Simulation summary

Formula, Space group, System, Theory, Volume [Å³/atom], expt.
CsNa2As, Pmmn, -, DFT-HSE06, 34, -
MgS, P4mm, -, DFT-r2SCAN, 18, MgS (Fm-3m): volume = 17.61 Å³/atom (diffraction)
Ir(SH)Se, P3m1, -, r²SCAN+rVV10, 16, -
Ta2MoB6, P6/mmm, -, DFT-r2SCAN, 9, -
GaGe2Te, P-3m1, -, DFT-r2SCAN, 27, -
Sr3Ca2ZnN3Cl3, Cm, -, mBEEF, 21, -
Zr7Pt10H, Cmce, NSP calculation, DFT-r2SCAN, 17, -
InGaS3, Cmc2_1, -, r²SCAN+D3(BJ), 22, -
RuAg6IrPd, Imm2, -, DFT-PBEsol, 16, -
SiO2, P6322, -, Vashishta (force field), 15, SiO2 (P3221): volume = 12.55 Å³/atom (diffraction)
RhIrGa2, P4/mmm, -, DFT-r2SCAN, 14, -
CsLi3At4, Pm, -, r²SCAN+rVV10, 39, -